Simulation summary

| formula | symmetry | system | theory | remark | result | experimental value |
|---|---|---|---|---|---|---|
| Mg₂Co₃Ga | R3̄m | biaxially strained by -1% in the (0001) plane | PBEsol+DMFT | - | largest paramagnetic-state d-shell local moment at long times 0.692 μB; largest instantaneous d-shell magnetic moment 1.497 μB; effective mass enhancement 2.391 | - |
| InTa(PO₄)₂(SO₄) | Cc | v_O, Wyckoff position 4a (0.44, 0.45, 0.36) | r2SCAN with HSE06 band edges | further charges may be stable | (2+/0) thermodynamic transition level above the valence band edge 3.01 eV; (2+/0) thermodynamic transition level below the conduction band edge 2.03 eV | - |
| CdGa2O4 | Pnma | - | r2SCAN meta-GGA | - | E_form -1.82 eV atom⁻¹ | CdGa2O4 (Fd-3m): formation enthalpy -1356 kJ/mol (298 K, Kubaschewski's thermochemical tables) |
| C₁₁H₈Br₃HgN₃O | C2/m | - | r2SCAN+rVV10 | - | density of states effective mass for electrons 3.4 m_0; electron effective density of states (Nc) at 300 K 1.6e+20 cm⁻³; energy of the next conduction band above the lowest one 0.01 eV; hole mass 6.2 m_0; density of states effective mass of holes 7.0 m_0; effective valence band density of states (300 K) 4.7e+20 cm⁻³ | - |